Computed values

crystal	symmetry	system	functional	result	lab value
tetragonal LaVO4	I41/amd	-	a fit to the RPA's screening (on r2SCAN's bands)	inverse range of the screening 1.35 Å⁻¹	-
Sb2Se2S	R-3m	no spin	HSE06+D3	volume 24.8 Å³/atom	-
PtAgIr6	P4/mmm	-	HSE06	theoretical band gap 0.00 eV	-
NbNaO2	No. 187	-	HSE06	volume 11.0 Å³/atom	NbNaO2 (P63/mmc): volume 11.01 Å³/atom (diffraction)